DFT results

rhombohedral Zr2CTe [R3m, No. 160]; r2SCAN meta-GGA; mean atomic volume: 18.2 A^3/atom
cubic Ac3Ag3As4 [I-43d, No. 220]; r2SCAN meta-GGA; mean atomic volume: 25.6 A^3/atom
Rb3AuClF [P21/m]; r2SCAN+rVV10; mean atomic volume: 32.2 A^3/atom
hexagonal yttrium disilicide; vdW-DF-cx; mean atomic volume: 18.9 A^3/atom; vs experimental value: volume 17.71 Å³/atom (diffraction)
trigonal Ba6IrO [P-31m, No. 162]; HSE06 hybrid DFT; mean atomic volume: 48.5 A^3/atom
2H-TaS2 [P63/mmc]; r2SCAN+rVV10; mean atomic volume: 19.5 A^3/atom; vs experimental value: volume 19.18 Å³/atom (diffraction)
rhombohedral Cd3GeI8 [R-3m, No. 166], (0001) plane strained biaxially by -0.5%; rVV10; mean atomic volume: 36.5 A^3/atom
orthorhombic YNi4Ge [Cmmm, No. 65]; DFT (PBEsol); mean atomic volume: 13.5 A^3/atom
tetragonal Ag3InAl2Se6 [I-4, No. 82], P = 6 GPa; PET-MAD-S 1.6 (machine-learned potential); mean atomic volume: 23.4 A^3/atom
tetragonal LaAuIn5 [P4/mmm, No. 123]; r2SCAN meta-GGA; mean atomic volume: 25.6 A^3/atom
hexagonal LaPt3Ga2 [P6/mmm, No. 191]; r2SCAN meta-GGA; mean atomic volume: 18.3 A^3/atom
trigonal Zr3Fe2Cu2P4 [P-3m1, No. 164]; r2SCAN meta-GGA; mean atomic volume: 15.0 A^3/atom